| Crystal | Symmetry | System | Method | Remark | Calculated band gap [eV] | experimental value |
|---|---|---|---|---|---|---|
| Ir2CuGa2 | P4/mbm | - | r2SCAN meta-GGA | - | 0.00 | - |
| CoNi2Rh3Al6 | Pm | - | HSE06 hybrid DFT | - | 0.00 | - |
| Sc4GeTe3 | Pm-3m | +2% biaxial strain in the (001) plane | DFT (PBEsol) | - | 0.00 | - |
| monoclinic NiSe₄Sn | #12 | - | HSE06 hybrid DFT | - | 0.00 | - |
| BiAlS | C2/m | - | HSE06 hybrid DFT | - | 0.00 | - |
| monoclinic AsBiO₃ | #11 | - | HSE06 hybrid DFT | - | 2.56 | - |
| Zn2OS | R3m | - | r²SCAN+rVV10 | - | 0.20 | ZnO0.5S0.5 (alloy): band gap 2.6 eV (film) |
| Cs2ReClF5 | I4mm | - | r2SCAN meta-GGA | - | 2.46 | - |
| sodalite-type tetracalcium trialuminate | - | - | GW (G₀W₀@r²SCAN) | - | 6.75 | - |
| monoclinic BrF₄·2HF | #7 | - | HSE06 hybrid DFT | - | 2.55 | - |
| CuAl4As3Te2 | I-4m2 | - | HSE06 hybrid DFT | - | 1.46 | - |
| hexagonal AuLaO₂ | #194 | - | TPSSh | - | 3.37 | - |
| rhombohedral BiCl₆Rb | #166 | constrained to the CsBiCl₆ lattice | evGW@r²SCAN | - | 4.01 | - |
| rhombohedral As₄B₂Ga₃Sb | #160 | - | HSE06 hybrid DFT | - | 0.67 | - |
| triclinic Be₆Ge₂O₁₂Si | #2 | - | HSE06 hybrid DFT | - | 6.56 | - |
| rhombohedral CdIn₂O₆Si | #146 | ε = +4.5% along [0001], all other strain components zero | HSE06 hybrid DFT | - | 2.67 | - |
| Tl5LaS4 | C2/m | - | HSE06 hybrid DFT | - | 0.95 | - |
| monoclinic C₄H₂₁NO₆ | #11 | P = 0.5 GPa | DD-r²SCANH | - | 8.74 | - |
| La6GdSe8 | Fm-3m | - | PBEsol+U | - | 0.00 | - |
| Pb3Bi(PO4)3 | Cc | - | DFT-LDA | - | 3.77 | - |
| trigonal O₈P₂SnSr | #147 | - | r2SCAN meta-GGA | - | 4.73 | O8P2SnSr (phase not stated): optical gap 3.76 eV (UV absorption edge, UV-Vis absorption) |
| orthorhombic AgBaCuSe₂ | #67 | - | r²SCAN+D3(BJ) | - | 1.30 | - |
| orthorhombic CSe₂ (carbon diselenide) | #60 | - | MGGAC | - | 2.89 | - |
| Pd2CuSb | Immm | - | DFT (PBEsol) | - | 0.00 | - |
| tetragonal P₂Pt₂Sr | #139 | - | HSE06 hybrid DFT | - | 0.00 | - |
| TbBiCl6 | C2 | - | HSE06 hybrid DFT | 4f levels left out | 5.08 | - |
| chalcopyrite CuGaTe2 | I-42d | +2% uniaxial strain along [100] | HISS+SOC | - | 1.51 | unstrained CuGaTe2 (chalcopyrite, I-42d): band gap 1.23 eV |
| orthorhombic BrCl₃CrRb₂ | #41 | - | HSE06 hybrid DFT | - | 2.88 | - |
| cubic cesium lead chloride | - | - | r2SCAN meta-GGA | - | 2.46 | - |
| rhombohedral Ge₅Pb₂Si₃ | #160 | - | HSE06 hybrid DFT | - | 0.00 | - |
| monoclinic P₂Sr | #11 | - | r2SCAN meta-GGA | - | 0.00 | P2Sr (P21/c): band gap 1.3 eV (UV-vis spectroscopy) |
| rhombohedral In₄Te₃ (tetraindium tritelluride) | #166 | - | HSE06 hybrid DFT | - | 0.00 | In4Te3 (In4Se3 type, orthorhombic, Pnnm): band gap 0.48 eV (direct) |